r2SCAN+U ΔSCF, scaled to measurement gives SrLuGa$_3$S$_7$ in P31c, No. 159 (site: Sr) a predicted lowest Ce³⁺ 4f → 5d excitation energy of 3.34 eV.
PBEsol ΔSCF, scaled to measurement predicts that Rb$_2$Ba$_2$Ca$_3$H$_{12}$ in R$\bar{3}$, No. 148 has a predicted lowest Ce³⁺ 4f → 5d excitation energy of 2.40 eV.